Computed values

orthorhombic Ni3Au3Ag2 (space group Fmm2); MACE-MPA-0 (machine-learned potential); bulk modulus 127 GPa
tetragonal Ta5SnB2 (space group I4/mcm); r2SCAN; imaginary part of the interband dielectric function at 3 eV 13; imaginary part of the interband dielectric function at 5 eV 11
tetragonal GeSiC (space group I-4m2); LDA; average DOS within approximately ±0.4 eV of the Fermi level 0.144 states/eV per atom
crystalline NbTaC2 on amorphous HfO2 with 7 O/nm² between them; r2SCAN with HSE06 band edges (remark: a learned potential made the glass; doubtful); Schottky barrier to the valence band 3.755 eV
monoclinic La2SiO5(10-1) covered by monoclinic NbSb2(10-1); r2SCAN+rVV10 with HSE06 band edges (remark: this method failed a lab check: a barrier's change between two metals on one substrate); Schottky barrier to the conduction band 3.53 eV; Schottky barrier to the valence band 2.71 eV
orthorhombic Na3NpO4 (space group Fmmm); r2SCAN shifted to the HSE06 gap; refractive index extrapolated to infinite wavelength 1.84; ε_∞ 3.38; n(589 nm) 1.88; Δn (long-wavelength limit) 0.150; birefringence (λ = 589 nm) 0.168; Abbe's number 21
FrGdZnS3 (space group Cmcm); r2SCAN+rVV10; max. atomic-sphere spin moment m_s 6.96 μ_B; stabilization energy of the best altermagnetic state over the best competing magnetic state -1.5 meV per magnetic atom
rhombohedral CaCuZn2 (space group R3m); r2SCAN; Bader volume averaged over Ca sites 15.8 Å³; Bader volume averaged over Cu sites 20.5 Å³; Bader volume averaged over Zn sites 21.2 Å³
film of orthorhombic SrCO3(101) on cubic BaS(100); r2SCAN+rVV10; ideal work of separation 0.458 J m⁻²; shortest interatomic distance across the interface 2.65 angstrom; interface dipole potential -0.384 eV
orthorhombic La2Ru3Ge5 (space group Ibam), free holes; r2SCAN+SOC (remark: The undoped crystal's own electrons and holes change the coefficient by 10 μV/K or more up to 10²¹ per cm³ at 300 K, up to 10²¹ at 600 K and up to 10²¹ at 900 K, and the second set's often at heavier doping and lower temperature too. Those values hang on the overlap, and on giving electrons and holes the same relaxation time. HSE06 gives these bands no gap); absolute Seebeck coefficient S(T = 300 K) at doping level N = 1e+18 cm⁻³ 21 μV/K; absolute Seebeck coefficient S(T = 300 K) at doping level N = 1e+19 cm⁻³ 22 μV/K; absolute Seebeck coefficient S(T = 300 K) at doping level N = 1e+20 cm⁻³ 27 μV/K; absolute Seebeck coefficient S(T = 300 K) at doping level N = 1e+21 cm⁻³ 23 μV/K
cubic Sr6P3N (space group Ia-3); r2SCAN; theoretical density 3.24 g/cm3; energy above the convex hull of competing phases 103 meV per atom; cohesive energy 3.62 eV per atom
TlK2InCl4 (space group P2/m); r2SCAN; average volume per atom 32.1 Å³ per atom
amorphous SnTiO4/4H-SiC gate stack; r2SCAN with hybrid band edges (remark: a learned potential made the glass; this method failed a lab check: barrier for electrons); electron tunneling barrier -0.656 eV
orthorhombic TaSnSb (space group Fddd); r2SCAN; interband ε_2 averaged over 800–2500 nm 27
monoclinic Pb4(BO3)2(SO4) (space group P21/c); r2SCAN; electron effective mass m* 0.80 mₑ
Mg4PtAu3 (space group P4/mmm); r2SCAN; lightness in the CIE L*a*b* color space 93; colour parameter a* 0.00; CIELAB b* 2; C*_ab 2
orthorhombic Rb2BaO2 (space group Pbcn); r2SCAN; shear modulus 10 GPa; Young's modulus (Y) 27 GPa
K2NiAs2 (space group Cmcm); HSE06+SOC; intrinsic conductivity per unit relaxation time (σ/τ) at T = 900 K 0.0048 ×10¹⁸ per Ω m s
orthorhombic TaRuP (space group Pnma); HSE06+SOC; ratio of a-axis electrical conductivity to relaxation time at 300 K without doping 99 ×10¹⁸ per Ω m s; ratio of a-axis electrical conductivity to relaxation time at 600 K without doping 99 ×10¹⁸ per Ω m s; ratio of a-axis electrical conductivity to relaxation time at 900 K without doping 98 ×10¹⁸ per Ω m s; undoped electrical conductivity over relaxation time along the b axis at 300 K 100 ×10¹⁸ per Ω m s; undoped electrical conductivity over relaxation time along the b axis at 600 K 100 ×10¹⁸ per Ω m s; undoped electrical conductivity over relaxation time along the b axis at 900 K 110 ×10¹⁸ per Ω m s
rucklidgeite (PbBi2Te4); r2SCAN+rVV10 and r2SCAN; effective LO phonon energy ħω_LO 15 meV
orthorhombic RbKS (space group Pnma), K self-interstitial (K(i)), at the defect's most favorable μ limit; r2SCAN+rVV10 with HSE06 band edges; defect formation energy at mid-gap 0.40 eV
monoclinic VCoPt3 (space group C2/c); r2SCAN; magnitude of m_s(V) with SOC 1.11 μ_B; magnitude of m_s(Co) with SOC 2.10 μ_B
orthorhombic VW (space group Cmmm); r2SCAN; bulk modulus 256 GPa
monoclinic Cu4Fe2SiGeS8 (space group Pm); AM05 (remark: doubtful: it includes the strain energy of another functional's geometry); E_f -0.29 eV per atom
trigonal BiMnSbO6 (space group P-31c); r2SCAN+U; mean onsite force constant of the bismuth atoms 130 N/m; mean onsite force constant of the manganese atoms 465 N/m; mean onsite force constant of the antimony atoms 574 N/m; mean onsite force constant of the oxygen atoms 214 N/m
monoclinic SrLaAgSe3 (space group P21/m); r2SCAN+rVV10; electron effective mass m* 0.54 mₑ
trigonal ZrP2O6F2 (space group P-3m1), atomically thin sheet, thickness of 2 layers; vdW-DF2; energy of cleavage 0.45 J m⁻²
rhombohedral Fe12As5 (space group R32); r2SCAN; average volume per atom 13.0 Å³ per atom [measured: Fe12As5 (R3): volume = 12.74 Å³/atom (diffraction)]
monoclinic Zr4HfCrN6 (space group C2/m); r2SCAN; average DOS within approximately ±0.4 eV of the Fermi level 0.282 states/eV per atom; degree of spin polarisation around E_F -18.10 %; Voigt–Reuss–Hill shear modulus 99.17 GPa; Young's modulus E in the Hill approximation 248.2 GPa; largest single-site spin moment (m_max) 1.780 μ_B; Hill-averaged Poisson ratio 0.251
rhombohedral CuGeAsSe (space group R3m); PET-MAD-S 1.6 (machine-learned potential); E_f -0.19 eV per atom
monoclinic Ir3Te2Se4 (space group C2/m); r2SCAN; computed fundamental gap including spin–orbit effects 0.00 eV
NiFeTeO6 (space group P42nm), at 600 K; r2SCAN+U; wavenumber below which vibrational modes carry 50% of the heat current 93 cm^-1; wavenumber below which vibrational modes carry 90% of the heat current 221 cm^-1